1. SnLi2TeO6 (space group No. 34): G₀W₀@r2SCAN calculated G0W0 band gap 5.04 eV [expt.: band gap 4.0 eV]
2. InCo2Ti2 (space group No. 65): r2SCAN meta-GGA In 5p electron count per atom (filled states) 2.5, centre of gravity of the occupied In 5p states with respect to the Fermi energy -2.88 eV
3. Sr2Zr3O8 (space group C2/m), Sr vacancy, in the growth that favours it most: r2SCAN with HSE06 band edges defect formation energy at mid-gap 2.03 eV
4. Zr7O8N4 (space group No. 1): r2SCAN meta-GGA formation enthalpy -3.0 eV per atom
5. ZnFeLa2O6 (space group No. 148), neutral Fe on the La site, supercell of 40 atoms: PBEsol+DMFT largest local d moment surviving at long times in the paramagnet 4.748 μB, largest unscreened (instantaneous) d-shell local moment 4.771 μB
6. R3m BaTiO3(11-20) on Fm-3m HfO2(110): r2SCAN+rVV10 work of separation W_sep 2.00 J/m^2, shortest interatomic distance across the interface 1.94 angstrom, interface dipole barrier -0.147 eV
7. ordered Ba0.5Sr0.5 (space group No. 187): r2SCAN meta-GGA reflectance at 450 nm 65 %, reflectance at 550 nm 54 %, reflectance at 633 nm 49 %, reflectance at 650 nm 49 %
8. Ga5AgS8 (space group No. 111): r2SCAN meta-GGA bulk modulus B 45 GPa
9. In2Fr2As2O (space group No. 12): r2SCAN+rVV10 m*_DOS (electrons) 0.16 m_e, 300 K effective density of conduction-band states N_C 1.6e+18 per cm³, energy separation between the two lowest conduction bands 0.75 eV, effective mass of a hole (m*_h) 1.9 m_e, density-of-states mass m_d* for holes 4.5 m_e, effective density of states for holes at T = 300 K 2.4e+20 per cm³
10. InHCl (space group I4/mmm): r2SCAN+rVV10 formation energy relative to the convex hull 36 meV/atom, cohesion energy 2.74 eV per atom, density 3.43 g/cc
11. LiFeW2O8 (space group C2/c): r2SCAN+U shear modulus 62.7 GPa, Young modulus 160 GPa, Poisson ratio 0.28, density 7.11 g/cc, incompressibility K 118 GPa, universal anisotropy index A^U 0.40 [expt.: density 7.15 g/cm³ (X-ray density)]
12. Cd3SeS2 (space group P-3m1), (01-12) surface: r2SCAN+rVV10 γ_surf 0.5 J/m^2